DFT results

- As2Te2Se in R-3m, rhombohedral: HSE computed lowest direct bandgap 0.78 eV
- KScSe2 in R-3m, rhombohedral: DD-r²SCANH with spin-orbit coupling lowest direct band-to-band transition energy minus band gap in DD-r2SCANH 0.76 eV
- Hf2Nb3C3Te4 in P3m1: GGA-PBE total magnetic moment per atom 0.0 μ_B/atom
- LiCrS2 in C2/m, monoclinic, (001) in-plane biaxial strain of +1.6%, no out-of-plane cell relaxation: GGA-PBEsol maximum local spin moment 2.696 μ_B, energy difference ΔE with respect to the unstrained lattice 3.987 meV atom⁻¹, average in-plane normal stress (+ tensile, − compressive) 2.783 GPa; vs experiment: unstrained LiCrS2 (P-3m1): ordered moment 2.26 μB (powder, for Cr, neutron diffraction)
- boron nitride in P-6m2, hexagonal: GFN1-xTB (tight binding) computed E_gap 4.0 eV; vs experiment: optical gap 6.04 eV (deep-UV cryogenic micro-photoluminescence of the exciton)
- CuSnSiP3 in Cc: a learned potential, on a structure that the potential relaxed and DFT didn't MLIP-relaxed volume (no DFT relaxation) 19.84 Å³/atom, E_f (MLIP energy and geometry, not DFT-relaxed) -0.163 eV per atom, ΔE_MLIP vs. competing phases (MLIP-relaxed, not DFT-relaxed) 13 meV atom⁻¹
- alpha-LiGaO2 in R-3m, neutral Li-on-Ga antisite, 28-atom cell: LDA cell spin magnetic moment 2 μ_B, maximum local spin moment 0.203 μ_B
- CsLaSnSe4 in P2_1, monoclinic: r²SCAN+rVV10 calculated density 4.95 g/cm³, E_hull (compound itself excluded from the hull) -2 meV atom⁻¹, cohesive energy E_c 4.19 eV per atom
- AgF4 in Im-3m: GGA-PBE total magnetic moment per atom 0.1 μ_B/atom
- LiSrP in P-6m2, hexagonal: HSE computed lowest direct bandgap 1.77 eV, calculated density 3.11 g/cm³, E_hull (compound itself excluded from the hull) 88 meV atom⁻¹
- LaRuB4 in Cmmm, orthorhombic: r²SCAN total magnetic moment per atom 0.0 μ_B/atom
- AgHgGaTe3 in Cc: HSE06 with spin-orbit coupling HSE06 single-axis weight of the spin polarisation at the bottom of the conduction band 88 %, HSE06 spin splitting at the conduction band minimum 0.000 meV, E_g (HSE06+SOC) 0.56 eV, HSE06 share of the spin texture along one axis near the VBM 94 %, spin splitting at the top of the valence band with the HSE06 hybrid functional 13 meV, Δ_SO (HSE06+SOC) 0.816 eV
- zinc-blende boron phosphide in F-43m, cubic, biaxially strained by +3% in the (001) plane: GGA-PBEsol calculated density 2.872 g/cm³, average nearest-neighbour interatomic distance 1.988 Å, shortest bond length from P to its first coordination sphere 1.988 Å, maximum first-shell bond length around phosphorus 1.988 Å, ε_⊥ (normal to the (001) plane) -1.407 %; vs experiment: unstrained BP (cubic, F-43m): density 2.97 g/cm³
- Sb3GaSe4Te2 in Cm, monoclinic, sheet, 1 ML: r²SCAN+D3(BJ) cleavage energy 0.3 J/m²
- L12 YPt3, biaxially strained by +1% in the (001) plane: GGA-PBE atomic volume 18 Å³/atom; vs experiment: unstrained YPt3 (Pm-3m): volume 16.84 Å³/atom (diffraction)
- CoNiF4 in Cmmm, orthorhombic, under +2.4% shear between [001] and [010]: GGA-PBE total magnetic moment per atom 0.2 μ_B/atom